Calculated properties

With DFT (r2SCAN), we obtain for Ti4AlSiN2 in P-6m2 a volume of 12.7 Å³ per atom.

With PET-OMat-S (machine-learned potential), we obtain for HfZrSi in P63/mmc a volume of 18.8 Å³ per atom.

With DFT (r2SCAN), we obtain for TaFeCoGa in F-43m a volume of 13.0 Å³ per atom.

Calculations on Au3Zn2Al in Cmmm (at 10 GPa) with DFT (r2SCAN) yield a volume of 14.8 Å³ per atom.

With DFT (LDA), we obtain for AgIn3P2Te2 in P-4m2 a volume of 28.2 Å³ per atom.

With HSE06+D3, we obtain for Ag2HgSnSe3S in Cm a volume of 26.0 Å³ per atom.

With DFT (r2SCAN), we obtain for Nb6MoRu in Pm-3 a volume of 17.3 Å³ per atom.

Measurements on CuF2 (P21/c) find a volume of 11.45 Å³/atom (diffraction). With revPBE+D3, we obtain for monoclinic copper difluoride a volume of 12.2 Å³ per atom.

As measured, unstrained CdSe (P63mc) has a volume of 28.05 Å³/atom (diffraction). Calculations on zinc-blende CdSe in F-43m (+0.8% biaxial strain in the (110) plane) with DFT-PBEsol yield a volume of 28.2 Å³ per atom.

Experimentally, unstrained Si (Fd-3m) has a volume of 20.02 Å³/atom (298 K, diffraction). Calculations on 2H-elemental silicon (-1% biaxial strain in the (11-20) plane) with hybrid DFT (HSE06) yield a volume of 19.8 Å³ per atom.

Calculations on CsNiNpSe3 in P21/m with r2SCAN+rVV10 yield a volume of 30.5 Å³ per atom.

Calculations on Sc2YAl2N5 in R3m (+3% biaxial strain in the (0001) plane) with DFT (r2SCAN) yield a volume of 11.3 Å³ per atom.

Calculations on Ca4Ag3Au2 in P-3m1 with DFT (r2SCAN) yield a volume of 23.9 Å³ per atom.

With r2SCAN+rVV10, we obtain for U2SbTe in R-3m a volume of 30.7 Å³ per atom.

Calculations on Hf2WAl3 in R-3m with DFT-PBEsol yield a volume of 17.2 Å³ per atom.

Calculations on C14H11IN2S in P-1 with r2SCAN+rVV10 yield a volume of 11.0 Å³ per atom.